We ran r2SCAN+rVV10 on Cs2Cu2VTe4 (C222) and found that its E_f is -0.7 eV atom⁻¹.

When ordered Sc0.5In0.5N (I41/amd) (pressure: 7.5 GPa) is calculated with GGA-PBEsol, the mean atomic volume is 12 Å³/atom.

We ran PBE+D3 on GdNi (Cmcm) and found that its mean atomic volume is 20 Å³/atom. In the lab, it shows a volume of 20.62 Å³/atom (diffraction).

When Ge2RuNbO6 (R3) is calculated with vdW-DF2, the mean atomic volume is 16 Å³/atom.

We ran r²SCAN on NaAg2EuF8 (I422) and found that its total magnetic moment per atom is 0.7 μB per atom.

We ran r2SCAN+U on VSiO(PO4)2 (P4/ncc) and found that its antiferromagnetic transition temperature is 1.3 K, its magnetic ordering temperature in the mean-field approximation is 1.8 K, its asymptotic Curie temperature is -0.46 K, its spin-wave bandwidth is 1.3 meV, its maximum magnon velocity is 0.39 km/s and its lowest magnon propagation speed is 0.29 km/s.

When Ca2FeTaO6 (P21/c) (calculated at 600 K) is calculated with r2SCAN+U, the median phonon mean free path for heat conduction is 13 nm, the median speed of heat-carrying phonons is 3.3 km/s and the median relaxation time of heat-carrying phonons is 3.2 ps.

When Y5Sn3(0001) surface (P63/mcm) (Y3Sn3 termination above 2 Y and, on the other side, 2 Y termination above Y3Sn3) is calculated with r²SCAN, the averaged surface energy E_surf is 1.07 J/m2 and the average tensile surface stress (τ11 + τ22)/2 is 0.5 N/m.

We ran r2SCAN with spin–orbit coupling on PtSi3P2 (P1) (remark: The undoped crystal's own electrons and holes change the coefficient by 10 μV/K or more up to 10¹⁹ per cm³ at 900 K, and the second set's often at heavier doping and lower temperature too. Those values hang on the gap, and on giving electrons and holes the same relaxation time. r2SCAN usually makes a gap too narrow. HSE06 gives these bands a gap of 1.00 eV) and found that its equilibrium electron-hole pair density of the undoped crystal at 600 K is 3.8e+16 cm⁻³ and its equilibrium electron-hole pair density of the undoped crystal at 900 K is 8.7e+17 cm⁻³.

When amorphous Ta70Y17Ti8Si5 oxide is calculated with r2SCAN with HSE06's shift (remark: a learned potential made the glass), the calculated optical band gap (Tauc) is 4.635 eV and the refractive index at 633 nm is 2.058.

When RbCuGaF6 (C2) (calculated at 300 K) is calculated with r²SCAN, the lattice thermal conductivity (kL) is 1.3 W/mK, the isotopically pure lattice thermal conductivity is 1.3 W/mK, the lattice thermal conductivity of a polycrystal with 100 nm grains is 1.2 W/mK, the thermal diffusivity due to phonons is 0.61 mm²/s, the ρc_v is 2.19 MJ/(m³ K) and the heat-capacity-weighted anharmonic linewidth (% of frequency) is 6.1.

We ran r²SCAN on La4Ge2C (Cmce) and found that its volume-normalized absorption cross section of a small nanosphere in water (400–700 nm) is 14 μm²/μm³ and its volume-normalized absorption cross section of a small nanosphere in water (700–1350 nm) is 5.5 μm²/μm³.

We ran r2SCAN with spin–orbit coupling on ZnCr2F12 (P-1) and found that its μ_orb of Cr (spins ∥ [1 0.21 −0.11]) is -0.009 Bohr magnetons and its μ_orb of Cr (spins ∥ [0.69 0.96 1]) is -0.032 Bohr magnetons.

When CoNi9Ge2 (P4/mmm) is calculated with r²SCAN, the electronic DOS at the Fermi energy is 0.60 per eV per atom.

We ran r²SCAN on Hg3RuF6 (P-31m) and found that its fluorine electric field gradient (Vzz) is 13.5 ×10²¹ V/m² and its quadrupole asymmetry parameter for fluorine is 0.08.

When WC-type MoN (P-6m2) (+1.5% shear strain between [1-100] and [11-20]) is calculated with PET-MAD-S 1.6 (machine-learned potential) (remark: without LO-TO splitting), the ω_max(Γ) is 400 cm⁻¹.